Compound & Symmetry & Case & lab value & Method & Remark & Calculated band gap E$_{g}$ [eV] \\
\hline
Cd$_{2}$Cr$_{3}$IrS$_{8}$ & #12 & - & - & r²SCAN & - & 0.45 \\
AlMg2SbO6 & R3 & - & - & PBEsol & - & 3.22 \\
C16H24Br2N4O2S2 & P-1 & - & - & HSE06 & - & 4.27 \\
SrY$_{8}$ & #69 & - & - & r²SCAN & - & 0.00 \\
CaCo$_{2}$Mn$_{4}$O$_{12}$ & #1 & - & - & HSE06 & - & 3.30 \\
InB$_{3}$As$_{2}$Sb$_{2}$ & #5 & - & - & AM05 & doubtful: the gap is so narrow that the bands may be crossed or inverted & 0.12 \\
B$_{2}$NOF$_{7}$ & #1 & - & - & HSE06 & - & 5.17 \\
ZrTi$_{2}$PdO & #140 & - & - & WC & - & 0.00 \\
ordered Sr$_{0.5}$Ca$_{0.5}$ZnSi & #164 & - & - & HSE06 & - & 0.00 \\
Rb3Sb2Br9 & P-3m1 & - & optical gap = 2.48 eV (at an unstated temperature) & r²SCAN, corrected for spin-orbit coupling & - & 1.92 \\
Ba$_{2}$BiInO$_{6}$ & #201 & - & - & HSE06 & - & 1.12 \\
Hf$_{2}$GaC & #166 & ε_[11$\bar{2}$0] = +1.5%, uniaxial & - & r²SCAN & - & 0.00 \\